GGA-PBEsol gives MgCdS2 (space group P3m1) (-3% uniaxial strain along [11-20]) a low-frequency dielectric constant of 8. r²SCAN gives ReMgC₂ (space group R3̄m) a net spin moment of 0.0 μB/atom. r²SCAN predicts that Os₃Zr₃Ge₂B (space group P6̄2m) has a crystal density of 11.97 g/cm³, a cohesive energy per atom of 6.88 eV per atom and a total density of states (TDOS) at EF of 0.38 per eV per atom. r²SCAN gives Pd₃Li₁₃ (space group P4/m) a formation enthalpy of -0.2 eV per atom. r2SCAN+U+rVV10 gives NaMnCl3 (space group R3c) a site magnetic moment (max.) of 4.47 μB, a Js of 0.00 T and a FM stabilisation energy against the most favourable competing order of -28 meV per magnetic atom. r²SCAN gives barium fluorotitanate (BaTiF₆) (space group R3̄m) an elastic constant C33 of 121.0 GPa, an elastic constant C44 of 18.36 GPa, a Poisson's ratio from the Hill-averaged bulk and shear moduli of 0.298, a longitudinal sound speed in the polycrystalline material of 4.694 km s⁻¹, an aggregate shear-wave velocity VS of 2.516 km s⁻¹ and an elastic-constant Debye temperature TD of 345.0 K. GGA-PBE predicts that Y3Sc3RuTe2 (space group P-62m) has a signed spin polarisation of the current (majority +, minority −) of 0.0 % and an ωp,max/ωp,min of 1.08. GGA-PBEsol predicts that rhombohedral germanium monotelluride (under 0.5 GPa) has a G_VRH of 35.05 GPa, a VRH-averaged elastic modulus E of 84.21 GPa, an elastic constant C11 of 110.1 GPa, an elastic constant C12 of 20.13 GPa and an elastic constant C13 of 28.29 GPa. Experiment gives GeTe (R3m) at ambient pressure a shear modulus of 23.4 GPa (ultrasonic pulse-echo time of flight) and a Young's modulus of 50.9 GPa (resonant ultrasound spectroscopy at room temperature). PET-OMAD-S (machine-learned potential) predicts that MgPdF₆ (space group R3̄) has a G_VRH of 29.19 GPa, a VRH-averaged elastic modulus E of 67.63 GPa, an elastic constant C11 of 60.91 GPa, an elastic constant C12 of -2.06 GPa, an elastic constant C13 of 31.06 GPa and an elastic constant C33 of 87.94 GPa. r²SCAN gives a sheet of Sn2ZnO3 (remark: doubtful: it relaxed to a cell whose proportions differ from the given one's by over 8%) a conduction band minimum below the vacuum level of 2.8 eV. r2SCAN+D4 predicts that LaSbTe (space group Pnma) has a net spin moment of 0.0 μB/atom. r²SCAN gives Au₃SrGe (space group P4mm) a cell volume per atom of 22 Å^3/atom. In the lab, Au3SrGe (P4/nmm) shows a volume of 21.52 Å³/atom (110 K, diffraction). r2SCAN+rVV10 gives half-Heusler BiPtSc a cell volume per atom of 22 Å^3/atom. r²SCAN predicts that Hf2TiCN2 (space group P-3m1) (on the lattice of Hf2ZrCN2) has a c-axis resistivity–mean free path product of 12.64 10⁻¹⁶ Ω m². GLLB-SC predicts that delafossite AgInO2 (space group R-3m) has an electron band mass of 0.33 m0. r²SCAN gives RhMgF₇ (space group Imma) a crystal density of 3.33 g/cm³, an energy relative to competing phases of 9 meV per atom and a cohesive energy per atom of 3.78 eV per atom. vdW-DF2 predicts that LiPS₃(110) surface (space group C2/m) (22.5 Å thick layer) has a theoretical minimum direct energy gap of 1.985 eV. r²SCAN gives Na3Y(BO3)2 (space group P21/c) a net spin moment of 0.0 μB/atom. r²SCAN predicts that Cu₂TlS₂ (space group I4/mmm) has a net spin moment of 0.0 μB/atom. r²SCAN gives IrGa3 (space group P42/mnm) a net spin moment of 0.0 μB/atom. r²SCAN predicts that Y4PdAg3 (space group Im-3m) has a net spin moment of 0.0 μB/atom. HSE06 gives CuInTe2 (space group I-42d) a theoretical lowest direct bandgap of 0.98 eV. When CuInTe2 (I-42d) is measured, the band gap is 1.06 eV. GW (G0W0 from PBE) predicts that half-Heusler HfNiSn (space group F-43m) has a theoretical minimum direct energy gap of 1.888 eV. LDA predicts that Al₂GaInN₄ (space group P4̄2m) has a cell volume per atom of 12 Å^3/atom.